Calculated properties

With r2SCAN+rVV10, we obtain for Ta (110) on a Ru (0001) substrate, fit 2 a work of separation of 5.84 J/m², a shortest distance across of 2.49 Å and a contact potential of -0.163 eV.
Calculations on tetragonal thallium monosulfide (I4/mcm) with r2SCAN+rVV10 yield a bulk over shear modulus of 2.22, a longitudinal sound speed of 2.66 km/s, a transverse sound speed of 1.41 km/s, a mean sound speed of 1.58 km/s, a Debye temperature of 159 K and a minimum lattice thermal conductivity of 0.35 W/(m K).
With r²SCAN, we obtain for Ir3S8 (R-3) a calculated band gap of 0.07 eV.
Calculations on TiCoNi2 (P4/mmm) (-2% biaxial strain in the (001) plane) with r2SCAN+SOC yield a density of states within about 0.2 eV of the Fermi level of 0.419 states/eV per atom, a largest spin moment on one atom of 0.820 μB and a largest orbital moment on one atom, in size of 0.029 μB.
Calculations on CrV2Se2S4 (Pc) with r2SCAN+rVV10 yield a net moment of 0.00 μB/atom.
With r²SCAN, we obtain for a random solid solution of Cd0.75Zn0.25GeP2 (I-42d) an energy of formation of -0.19 eV/atom.
With r²SCAN, we obtain for LaSe2F (Cm) an electron density of states mass of 0.47 m_e, an effective density of conduction states at 300 K of 8e+18 per cm³, a distance to the next conduction band of 1.39 eV, a hole mass of 0.69 m_e, a hole density of states mass of 0.87 m_e and an effective density of valence states at 300 K of 2e+19 per cm³.
With r2SCAN+SOC, we obtain for Se-site N in rock-salt scandium monoselenide (1 in 16) a density of states within about 0.4 eV of the Fermi level of 0.593 states/eV per atom.
Calculations on Ba2Ca(PO4)2 (C2/m) with HSE06 yield a calculated least direct gap of 5.66 eV and a calculated band gap with spin-orbit coupling of 5.55 eV.
Calculations on interstitial Pt in amorphous InGaZnO4 (mean over sites) with HSE06 (remark: this method failed its lab check; a learned potential made the glass; only 2 of 6 sites gave a value) yield a transition level above valence band (0/-1) of 3.29 eV and a transition level below conduction band (0/-1) of -0.68 eV.
With r2SCAN+rVV10 with HSE06 band edges, we obtain for a Na2Te (110)/VFeSb (110) heterostructure a valence offset (film less substrate) of -1.79 eV and a conduction offset (film less substrate) of -0.51 eV.
Calculations on the (10-14) surface of RhBO3 (R-3c) with r2SCAN+rVV10 yield a surface energy of 1.66 J/m2.
Calculations on BeZn4SSe4 (R3m) with HSE06 (remark: without LO-TO splitting) yield a top optical phonon of 536 cm-1.
Calculations on nickel sulphide (F-43m) with HSE06 yield a calculated band gap of 0.00 eV. Measurements on NiS (hexagonal NiAs-type, low-temperature phase, P63/mmc) find a band gap of 0.15 eV (single crystal, optical reflectivity).
With r²SCAN, we obtain for PtCuAu (I4mm) a bulk modulus of 193 GPa.
Calculations on Y3PdAl3Sn2 (P-62m) with r²SCAN yield an elastic constant (C11) of 119 GPa, an elastic constant (C12) of 56.9 GPa, an elastic constant (C13) of 56.2 GPa, an elastic constant (C33) of 159 GPa and an elastic constant (C44) of 73.8 GPa.
Calculations on Mg2Cd2BeSe5 (Imm2) with PBEsol yield a bulk modulus of 53 GPa.
With PET-OMAD-S+D3(BJ) (machine-learned potential), we obtain for In4SnGeS2 (I-4) a transverse speed of sound in a polycrystal of 1.739 km/s and an elastic Debye temperature of 191.6 K.
With r2SCAN+rVV10, we obtain for non-crystalline Zr26.3Si7O66.7 (remark: a learned potential made the glass; this method failed its lab check; its conductivities tend to be low) a Allen-Feldman thermal conductivity (600 K) of 1.10 W/(m K).
With r²SCAN, we obtain for Ba3CaAu (Pm-3m) an electrons per atom (filled shells, Ba 5p) of 6.0, a band centre from the Fermi level (filled shells, Ba 5p) of -14.69 eV, an electrons per atom (filled shells, Au 5d) of 9.8 and a band centre from the Fermi level (filled shells, Au 5d) of -5.17 eV.
Calculations on SrNi2GeAs (I4mm) with r2SCAN+DMFT at 600 K with a fixed double counting, paramagnetic yield a paramagnet's gap by DMFT of 0.0 eV, a mass enhancement by DMFT of 1.25, an electronic heat capacity coefficient γ by DMFT, per formula unit of 9.0 mJ/(mol K²), a largest instantaneous local moment along one axis by DMFT of 0.97 μB and a paramagnet's largest lasting local moment along one axis by DMFT of 0.07 μB.
With r2SCAN + spin-orbit coupling, we obtain for holes in CuPtPS2 (Cmc21) (remark: The undoped crystal's own electrons and holes change the coefficient by 10 μV/K or more up to 10¹⁹ per cm³ at 300 K, up to 10¹⁹ at 600 K and up to 10²⁰ at 900 K, and the second set's often at heavier doping and lower temperature too. Those values, of which some even have their sign reversed, hang on the gap, and on giving electrons and holes the same relaxation time. r2SCAN usually makes a gap too narrow. HSE06 gives these bands a gap of 0.71 eV) a Seebeck coefficient at 900 K (doping 1e+18 per cm³) of -23 μV/K, a Seebeck coefficient at 900 K (doping 1e+19 per cm³) of -6 μV/K, a Seebeck coefficient at 900 K (doping 1e+20 per cm³) of 106 μV/K and a Seebeck coefficient at 900 K (doping 1e+21 per cm³) of 96 μV/K.
Calculations on P4/nmm BiOI(001) on Cmc21 SrBi2Ta2O9(100) with r2SCAN+rVV10 yield a shortest distance across of 3.34 Å and an interface dipole of -0.457 eV.
With r2SCANh, we obtain for MnPo (P4/nmm) a volume of 33.5 Å³/atom.
With r²SCAN, we obtain for CsLiSeO4 (P31c) a nearest neighbours (Se–O) of 1.64 Å, a nearest neighbours (Li–O) of 1.94 Å and a nearest neighbours (Cs–O) of 3.13 Å.
Calculations on Rb2MnSe2 (Ibam) (at 300 K) with r2SCAN+rVV10 yield a lattice thermal conductivity (a) of 0.94 W/(m K), a lattice thermal conductivity (b) of 0.72 W/(m K) and a lattice thermal conductivity (c) of 1.8 W/(m K).
With rVV10, we obtain for Ge2S3 (R-3) a volume of 21.8 Å³/atom.
With PBEsol, we obtain for MnAg5 (Amm2) (remark: not the ground state) a density of 10.05 g/cm³, a mean distance to the nearest neighbour of 2.814 Å, a lattice constant a of 4.670 Å, a lattice constant b of 2.859 Å, a lattice constant c of 14.71 Å and a mean distance from the Ag site to its 12 nearest neighbours of 2.853 Å.
Calculations on Rb2Zn3S4(010) (Ibam) (Zn termination above 2 S, from the bulk band edges) with r²SCAN yield a surface electron affinity of 2.13 eV.
With r2SCAN+rVV10, we obtain for LaIBr (Cmcm) a nearest neighbours (La–Br) of 3.17 Å and a nearest neighbours (La–I) of 3.34 Å.
Calculations on interstitial Ge in Ca4GeN4 (P2_1/c) (in the growth that favours it most) with r2SCAN with HSE06 band edges (remark: further charges may be stable) yield a formation energy with Fermi level at valence band top (charge +1) of 2.09 eV, a formation energy with Fermi level at valence band top (charge 0) of 3.45 eV, a formation energy with Fermi level at valence band top (charge -1) of 5.30 eV and a formation energy with Fermi level at valence band top (charge -2) of 7.66 eV.
With rVV10, we obtain for Bi3SbSeTe5 (Pm) a calculated band gap of 0.16 eV.